Computed values

According to r²SCAN, Ba2CuF6 (Cmce) has a bulk modulus without zero-point or thermal effects of 60 GPa, an incompressibility at 0 K of 58 GPa, an incompressibility at room temperature of 52 GPa, a heat capacity Cp at room temperature of 211.5 J/(mol K) and a specific heat (300 K) of 0.467 J/g·K.
According to r2SCAN+rVV10, molybdenum(VI) oxide-II (MoO3) has a bulk modulus without zero-point or thermal effects of 41 GPa, a heat capacity Cp at room temperature of 72.8 J/(mol K) and a specific heat (300 K) of 0.506 J/g·K. When MoO3 (Pnma) is measured, the heat capacity is 75 J/(mol K) (298.15 K, evaluated compilation).
At the r2SCAN+U+rVV10 level, vanadyl molybdate (VMoO5) (P4/n) shows a bulk modulus without zero-point or thermal effects of 33 GPa, an incompressibility at 0 K of 31 GPa, an incompressibility at room temperature of 27 GPa, a heat capacity Cp at room temperature of 128.1 J/(mol K) and a specific heat (300 K) of 0.564 J/g·K.
At the r²SCAN level, GdNbO4 (C2/c) shows a bulk modulus without zero-point or thermal effects of 140 GPa, a heat capacity Cp at room temperature of 117.0 J/(mol K) and a specific heat (300 K) of 0.373 J/g·K. As measured, it has a bulk modulus of 164 GPa (powder, high-pressure X-ray diffraction).
According to r2SCAN+rVV10, h-boron nitride (BN) (P63/mmc) has a bulk modulus without zero-point or thermal effects of 35 GPa, an incompressibility at 0 K of 34 GPa, an incompressibility at room temperature of 31 GPa, a heat capacity Cp at room temperature of 19.8 J/(mol K) and a specific heat (300 K) of 0.794 J/g·K. When it is measured, the bulk modulus is 36.5 GPa (hexagonal) and the heat capacity is 19.7 J/(mol K) (298.15 K, evaluated compilation).
At the r2SCAN+rVV10 level, trigonal Te (P3121) shows a bulk modulus without zero-point or thermal effects of 20 GPa, an incompressibility at 0 K of 20 GPa, an incompressibility at room temperature of 17 GPa, a heat capacity Cp at room temperature of 25.0 J/(mol K) and a specific heat (300 K) of 0.196 J/g·K. As measured, it has a bulk modulus of 23.02 GPa (hexagonal) and a heat capacity of 25.8 J/(mol K) (300 K).